First-principles data

Q: What does r2SCAN give for ZnCr2Se4 (zinc chromium selenide) (Fd-3m, #227)?
A: The max. atomic moment is 2.92 μ_B, the saturation magnetization is 0.48 T and the energy change from FM to the most stable non-FM ordering is 9 meV per magnetic atom.
When it is measured, the ordered moment is 3 μB (for Cr, 4.2 K) and the saturation moment per atom is 0.8571 μB (spinel, 2 K, magnetisation).